DFT results

When monoclinic NaAuBaTeSe [P2] is calculated with r²SCAN (remark: without LO-TO splitting), the maximum zone-center phonon frequency (no LO-TO splitting) is 223 1/cm.

We ran PET-OMAD-S (machine-learned potential) on orthorhombic BaCaSnBi [Pmmm] (remark: without LO-TO splitting) and found that its maximum zone-center phonon frequency (no LO-TO splitting) is 141 1/cm.

We ran GGA-PBEsol on rhombohedral Ta4Mo [R-3m] (remark: without LO-TO splitting) and found that its maximum zone-center phonon frequency (no LO-TO splitting) is 208 1/cm.

When tetragonal ordered Mg0.5Zn0.5SiSb2 [I-4] is calculated with PET-MAD-S 1.6 (machine-learned potential) (remark: without LO-TO splitting), the maximum zone-center phonon frequency (no LO-TO splitting) is 340 1/cm.

When tetragonal ScPt2Zn [P4/mmm] is calculated with MACE-MPA-0 (machine-learned potential) (remark: without LO-TO splitting), the maximum zone-center phonon frequency (no LO-TO splitting) is 251 1/cm.

We ran r2SCAN+rVV10 on AgBiSbS4 [Imma] (remark: has imaginary modes; without LO-TO splitting) and found that its maximum zone-center phonon frequency (no LO-TO splitting) is 299 1/cm.

We ran N12 on tetragonal ZrHfZn [I4mm] (at the lattice parameters of ZrTiZn) (remark: without LO-TO splitting) and found that its maximum zone-center phonon frequency (no LO-TO splitting) is 200 1/cm.

We ran r²SCAN on cubic EuIrAgH6 [F-43m] (remark: without LO-TO splitting) and found that its maximum zone-center phonon frequency (no LO-TO splitting) is 2018 1/cm.

We ran PET-OMAD-S (machine-learned potential) on YPd2Si2 [I4/mmm] (remark: without LO-TO splitting) and found that its maximum zone-center phonon frequency (no LO-TO splitting) is 442 1/cm.

When rhombohedral In4Al3As2Sb5 [R3m] (ε_[0001] = +3%, uniaxial) is calculated with r²SCAN (remark: without LO-TO splitting), the maximum zone-center phonon frequency (no LO-TO splitting) is 336 1/cm.

When orthorhombic SrAuSn2 [Cmcm] is calculated with r²SCAN (remark: has imaginary modes; without LO-TO splitting), the maximum zone-center phonon frequency (no LO-TO splitting) is 190 1/cm.

When hexagonal Ti3AlC2 (titanium aluminium carbide 312) [P63/mmc] is calculated with r2SCAN+D3 (remark: without LO-TO splitting), the maximum zone-center phonon frequency (no LO-TO splitting) is 683 1/cm. Experiment gives it a highest zone-centre phonon of 663 cm⁻¹ (by Raman scattering).

When orthorhombic FeRu3Ga12 [Amm2] ((001)-plane biaxial strain: +3.6%) is calculated with HISS (remark: without LO-TO splitting), the maximum zone-center phonon frequency (no LO-TO splitting) is 351 1/cm.

We ran AM05 on tetragonal MgIn3 [I4/mmm] (at the lattice parameters of TiIn3) (remark: without LO-TO splitting) and found that its maximum zone-center phonon frequency (no LO-TO splitting) is 239 1/cm.

We ran r2SCAN+rVV10 on monoclinic BaSiP2 [C2/c] (remark: without LO-TO splitting) and found that its maximum zone-center phonon frequency (no LO-TO splitting) is 508 1/cm.

When monoclinic SrIn4Bi2 [C2/m] is calculated with r²SCAN (remark: without LO-TO splitting), the maximum zone-center phonon frequency (no LO-TO splitting) is 133 1/cm.

When Mn2Co4SiGe [P4/mmm] is calculated with MACE-MPA-0 (machine-learned potential) (remark: without LO-TO splitting), the maximum zone-center phonon frequency (no LO-TO splitting) is 324 1/cm.

We ran GGA-PBEsol on tetragonal ordered CdS0.5Se0.5 [I41/amd] (at 2 GPa) (remark: without LO-TO splitting) and found that its maximum zone-center phonon frequency (no LO-TO splitting) is 251 1/cm.

We ran Stillinger-Weber (force field) on monoclinic Cd2HgSeTe2 [Cm] ([001], [010] shear strain component = +2.25%) (remark: without LO-TO splitting) and found that its maximum zone-center phonon frequency (no LO-TO splitting) is 233 1/cm.

When BaYTe2F [P4/mmm] is calculated with r2SCAN+rVV10 (remark: without LO-TO splitting), the maximum zone-center phonon frequency (no LO-TO splitting) is 396 1/cm.

We ran r²SCAN on CuBe2GaSe4 [I-42m] (remark: without LO-TO splitting) and found that its maximum zone-center phonon frequency (no LO-TO splitting) is 508 1/cm.

We ran r²SCAN on CsNaTiF6 [Pbcm] (remark: without LO-TO splitting) and found that its maximum zone-center phonon frequency (no LO-TO splitting) is 628 1/cm.

When Cs2Au2SnS4 [Fddd] is calculated with r2SCAN+rVV10 (remark: without LO-TO splitting), the maximum zone-center phonon frequency (no LO-TO splitting) is 348 1/cm.

We ran GGA-PBEsol on Hg2Zn3S2Te3 [R3m] (+1% biaxial strain in the (10-10) plane) (remark: without LO-TO splitting) and found that its maximum zone-center phonon frequency (no LO-TO splitting) is 308 1/cm.

When MgLaCu2 [Fm-3m] is calculated with HSE12s (remark: without LO-TO splitting), the maximum zone-center phonon frequency (no LO-TO splitting) is 192 1/cm.

We ran PET-OMAD-S (machine-learned potential) on orthorhombic Ga4N3As [Pmm2] (remark: without LO-TO splitting) and found that its maximum zone-center phonon frequency (no LO-TO splitting) is 598 1/cm.

When monoclinic SnSi2 [C2/m] is calculated with r²SCAN (remark: without LO-TO splitting), the maximum zone-center phonon frequency (no LO-TO splitting) is 497 1/cm.

We ran r2SCAN+U on tetragonal MgMn5O8 [I-4m2] (remark: without LO-TO splitting) and found that its maximum zone-center phonon frequency (no LO-TO splitting) is 658 1/cm.

When Bi2GeS4 [R-3m] is calculated with r2SCAN+rVV10 (remark: has imaginary modes; without LO-TO splitting), the maximum zone-center phonon frequency (no LO-TO splitting) is 278 1/cm.

We ran PET-OMAD-S (machine-learned potential) on tetragonal ordered In0.8Al0.2P [I-4m2] (remark: without LO-TO splitting) and found that its maximum zone-center phonon frequency (no LO-TO splitting) is 407 1/cm.

We ran PET-MAD-S 1.6 (machine-learned potential) on tetragonal La3O4At [P4/mmm] (remark: without LO-TO splitting) and found that its maximum zone-center phonon frequency (no LO-TO splitting) is 481 1/cm.

When orthorhombic Mg2La3In [Cmmm] is calculated with GGA-PBEsol (remark: without LO-TO splitting), the maximum zone-center phonon frequency (no LO-TO splitting) is 201 1/cm.